First-principles data

Calculations on monoclinic Y2ZnIn3 in Cm with DFT-r2SCAN yield a density of states N(E) averaged over approximately E_F ± 0.2 eV of 0.502 states/eV per atom, an isotropically averaged Drude plasma energy of 3.704 eV and a direction-averaged ρλ of 20.41 10⁻¹⁶ Ω m².
With MS-PBEl, we obtain for the (001) orthorhombic Sr2Au surface in Pnnm (d_slab = 4.5 Å) a density of states N(E) averaged over approximately E_F ± 0.2 eV of 0.867 states/eV per atom.
Calculations on hexagonal Sc3CuAl3Ge2 in P-62m with DFT (LDA) (remark: doubtful) yield a density of states N(E) averaged over approximately E_F ± 0.2 eV of 0.522 states/eV per atom.
Calculations on monoclinic Ba4SiGe3 in Cm (+1.6% strain along [010], no Poisson relaxation) with rev-vdW-DF2 yield a density of states N(E) averaged over approximately E_F ± 0.2 eV of 0.348 states/eV per atom.
Calculations on cubic MgNiCuZn in F-43m (5 GPa) with WC yield a density of states N(E) averaged over approximately E_F ± 0.2 eV of 0.399 states/eV per atom and a mean Fermi speed of 8.095 10⁵ m/s.
Calculations on rhombohedral GeBi2Se2Te2 in R-3m (4 GPa) with DFT (LDA) yield a density of states N(E) averaged over approximately E_F ± 0.2 eV of 0.395 states/eV per atom.
With r2SCAN+D3(BJ)-ATM, we obtain for orthorhombic HfGe2 in Cmcm a density of states N(E) averaged over approximately E_F ± 0.2 eV of 0.261 states/eV per atom.
With MS-B86bl, we obtain for rhombohedral Sr2MgAu in R3m a density of states N(E) averaged over approximately E_F ± 0.2 eV of 0.729 states/eV per atom and a mean Fermi speed of 4.814 10⁵ m/s.
With DFT-PBEsol, we obtain for orthorhombic Mn3Ni5 in Cmmm (uniaxial strain ε = +2% along [010]) a density of states N(E) averaged over approximately E_F ± 0.2 eV of 0.811 states/eV per atom, a near-E_F spin polarization of 16.24 %, a largest on-site spin moment of 3.309 μB, a strain energy per atom of 1.425 meV/atom and a uniaxial tensile stress (negative in compression) of 2.227 GPa.
With LDA (VWN), we obtain for tetragonal Eu3ScPt4 in P4/mmm a density of states N(E) averaged over approximately E_F ± 0.2 eV of 2.773 states/eV per atom, a near-E_F spin polarization of 87.91 % and a largest on-site spin moment of 6.617 μB.
With DFT-r2SCAN, we obtain for L12 CrPt3 in Pm-3m a density of states N(E) averaged over approximately E_F ± 0.2 eV of 1.247 states/eV per atom, a near-E_F spin polarization of 50.64 % and a largest on-site spin moment of 3.183 μB. As measured, it has an ordered moment of 2.88 μB (for Cr, polarized neutron diffraction).
Calculations on AgSn2Sb in R-3m (-1% biaxial strain in the (0001) plane) with vdW-DF3-opt2 yield a density of states N(E) averaged over approximately E_F ± 0.2 eV of 0.426 states/eV per atom and a mean Fermi speed of 9.480 10⁵ m/s.
With DFT-r2SCAN, we obtain for hexagonal AuAg5 in P-62m a density of states N(E) averaged over approximately E_F ± 0.2 eV of 0.275 states/eV per atom, an isotropically averaged Drude plasma energy of 8.124 eV, an ab-plane unscreened plasma frequency of 8.117 eV, a bare c-axis plasma frequency ω_p,c of 8.138 eV, a direction-averaged ρλ of 9.948 10⁻¹⁶ Ω m² and a product of resistivity and electron mean free path in the ab plane of 9.908 10⁻¹⁶ Ω m².
Calculations on the (11-20) hexagonal VPdS2 surface in P-6m2 (d_slab = 4.6 Å) with DFT-PBEsol yield a density of states N(E) averaged over approximately E_F ± 0.2 eV of 0.764 states/eV per atom.
With DFT-r2SCAN, we obtain for orthorhombic TaPt in Pmma (uniaxial strain ε = -2% along [001]) a density of states N(E) averaged over approximately E_F ± 0.2 eV of 0.770 states/eV per atom, a mean Fermi speed of 4.077 10⁵ m/s, a strain energy per atom of 7.326 meV/atom and a uniaxial tensile stress (negative in compression) of -7.528 GPa.
Calculations on cubic Ta3Hg in Pm-3n with vdW-DF2 yield a density of states N(E) averaged over approximately E_F ± 0.2 eV of 1.655 states/eV per atom.
Calculations on B11 TiAg in P4/nmm with HISS (remark: doubtful) yield a density of states N(E) averaged over approximately E_F ± 0.2 eV of 0.291 states/eV per atom and a mean Fermi speed of 4.513 10⁵ m/s.
Calculations on the (010) surface of NiAuSn4 in P21/c (12.7 Å film) with DFT-PBEsol yield a density of states N(E) averaged over approximately E_F ± 0.2 eV of 0.493 states/eV per atom.
Calculations on tetragonal Pb5C4Ge in I-4m2 ((001) biaxial strain, ε = +0.5%) with DFT-PBEsol yield a density of states N(E) averaged over approximately E_F ± 0.2 eV of 0.143 states/eV per atom, a strain energy per atom of 0.309 meV/atom and a ⟨σ_∥⟩ (tension positive) of 0.522 GPa.
With DFT-r2SCAN, we obtain for orthorhombic KSrPdAg in Amm2 a density of states N(E) averaged over approximately E_F ± 0.2 eV of 0.286 states/eV per atom, a mean Fermi speed of 3.773 10⁵ m/s, an isotropically averaged Drude plasma energy of 2.209 eV and a direction-averaged ρλ of 56.08 10⁻¹⁶ Ω m².
With DFT-PBEsol, we obtain for the (100) tetragonal CoPdSi surface in P4/nmm (d_slab = 7.0 Å) a density of states N(E) averaged over approximately E_F ± 0.2 eV of 0.933 states/eV per atom.
Calculations on monoclinic Se in C2/m with r2SCAN+D3(BJ) (remark: doubtful) yield a density of states N(E) averaged over approximately E_F ± 0.2 eV of 0.110 states/eV per atom.
With DFT-HSE06, we obtain for CaCu4Zn2 in I4/mmm a density of states N(E) averaged over approximately E_F ± 0.2 eV of 0.288 states/eV per atom.
With MN15-L, we obtain for trigonal Hg2PbS3 in P-3m1 a density of states N(E) averaged over approximately E_F ± 0.2 eV of 0.085 states/eV per atom.